DFT results

tetragonal Ba2MoO5 [#107] | r²SCAN | electrons per atom (filled shells, Ba 5p) 5.9 | band centre from the valence band top (filled shells, Ba 5p) -10.61 eV | electrons per atom (filled shells, Mo 4d) 3.5 | band centre from the valence band top (filled shells, Mo 4d) -3.78 eV | electrons per atom (filled shells, O 2p) 5.0 | band centre from the valence band top (filled shells, O 2p) -1.76 eV
orthorhombic BaEuMgTe3 [#63] | r2SCAN+rVV10 | magnetisation 0.38 T | spin polarisation at Fermi level 93 %
RuAl2 [Fddd] | HSE06 | volume 13.6 Å³ per atom
triclinic CaLa2FeO6 [#2] | r2SCAN+U | mean spins with what they induce (Fe) 2 μB
monoclinic Ti2Ta5W [#5] | EAM (force field) | bulk modulus 175 GPa
trigonal LaYC [#156] | r2SCAN+rVV10 | layer net moment 0.58 μB per formula unit | layer thickness between outermost nuclei 2.80 Å | layer strain when freed -0.8 % | layer spacing in the crystal 6.61 Å | shortest contact between layers 4.35 Å
monoclinic Mg2SnPbS2Se2 [#8] | r2SCAN+rVV10+SOC | mean electron mass 0.32 electron masses
a-Zn0.8Hf0.2O1.2/GaN interface | r2SCAN with hybrid band edges (remark: a learned potential made the glass) | hole barrier 0.855 eV
rhombohedral Mg2PdCu3 [#166] | r²SCAN | volume 14.7 Å³ per atom
monoclinic C9H3Co2FO6 [#15] | HSE06 | theoretical band gap 4.26 eV
tetragonal Co4Zn [#87], pressure: 8 GPa | PBEsol+DMFT | largest lasting moment of a d shell in the paramagnet 0.708 μB | largest instantaneous moment of a d shell 1.558 μB | mass enhancement of the quasiparticles 2.202
rhombohedral ScAs3Se6 [#160] | r2SCAN+D3(BJ) | hole mass (harmonic mean over directions) 0.561 m_e
monoclinic SrPbCdO2Br2 [#8], calculated at 300 K | r²SCAN | lattice thermal conductivity (a) 1.5 W/(m K) | lattice thermal conductivity (b) 1.7 W/(m K) | lattice thermal conductivity (c) 1.0 W/(m K)
rhombohedral Sr2AuO2Br [#166] | r²SCAN (remark: without LO-TO splitting) | top optical phonon 595 cm⁻¹
orthorhombic AgPtAsS2 [#36] | r2SCAN+rVV10 | energy of formation -0.37 eV per atom
trigonal Hf2MoC3 [#164] | LDA | bulk modulus 300 GPa
tetragonal BaRhSiN [#129] | r²SCAN | unscreened plasma energy of free electrons 1.54 eV | least unscreened plasma energy over polarisations 0.75 eV | lowest plasmon 12.10 eV | sunlight absorbed by an opaque piece 62 % | daylight through a 10 nm film 38 % | width of hyperbolic range 0.00 eV
rhombohedral PdPt2Bi2 [#166] | r²SCAN | energy of formation -0.23 eV per atom
GaAs/In0.375Al0.625As0.75P0.25 on Al0.9375Ga0.0625As(110) | HSE06 + SOC | electron barrier from the first layer into the second 0.138 eV | hole barrier from the first layer into the second 0.300 eV | theoretical first layer's gap 1.266 eV | theoretical second layer's gap 1.705 eV
monoclinic AuPO4 (gold(III) phosphate) [#15], conduction-band electrons | HSE06 + SOC | Seebeck coefficient at 300 K (doping 1e+18 per cm³) -687 μV/K | Seebeck coefficient at 300 K (doping 1e+19 per cm³) -489 μV/K | Seebeck coefficient at 300 K (doping 1e+20 per cm³) -293 μV/K | Seebeck coefficient at 300 K (doping 1e+21 per cm³) -120 μV/K
orthorhombic silicon diphosphide [#55], P-site Ge, 4h site at (0.11, 0.61, 0.5) | r2SCAN+rVV10 with HSE06 band edges (remark: further charges may be stable) | zero phonon line (electron capture at charge 0) 0.98 eV | relaxation energy (electron capture at charge 0) 0.29 eV | mean phonon energy (electron capture at charge 0) 27 meV | lower bound on the Huang Rhys factor (electron capture at charge 0) 10.9 | classical barrier to nonradiative capture (electron capture at charge 0) 0.40 eV | emission peak if radiative (electron capture at charge 0) 0.68 eV
cubic Tb3Cu3Sb4 [#220], Sb interstitial, in the growth limit that most favours this defect | r2SCAN with HSE06 band edges (remark: further charges may be stable) | formation energy with Fermi level in mid gap 3.35 eV
YNiBN [P4/nmm] | r2SCAN+rVV10 | density 6.35 g/cm³ | energy above competing phases -18 meV/atom | cohesive energy 6.34 eV/atom | states at Fermi level 0.33 per eV per atom
orthorhombic CsSm2CuSe4 [#63] | r²SCAN | rms displacement along one axis (Sm, 0 K) 3.7 pm | rms displacement along one axis (Sm, 300 K) 9.6 pm
δ-aluminum oxyhydroxide [#31] | revPBE+D3 | energy of formation -2.25 eV per atom [lab value: Al2O3(H2O) (boehmite, Cmcm): formation enthalpy -1980.7 kJ/mol (298 K)]
K2NiF4-type distrontium ruthenate | r²SCAN | volume 13.7 Å³ per atom [lab value: volume 13.75 Å³/atom (diffraction)]
tetragonal Sr2CaWO6 [#87] | r²SCAN | volume 13.8 Å³ per atom [lab value: Sr2CaWO6 (P21/c): volume 13.84 Å³/atom (293 K, diffraction)]
rhombohedral Sr3WO6 (tristrontium tungstate) [#148], Sr-site La | HSE06 (remark: further charges may be stable) | transition level above valence band (+1/0) 4.08 eV | transition level below conduction band (+1/0) 0.65 eV
monoclinic Zr5Mn [#12] | r²SCAN | mean Bader charge (Zr) 0.23 e | mean Bader charge (Mn) -1.16 e
KLi6IrO6 [R-3m] | HSE06 | theoretical band gap 1.71 eV
Bi6IrO12 [R-3] | HSE06 | theoretical least direct gap 1.57 eV
Fe3ZnAl4 [Im-3m] | PBEsol | volume 12.0 Å³ per atom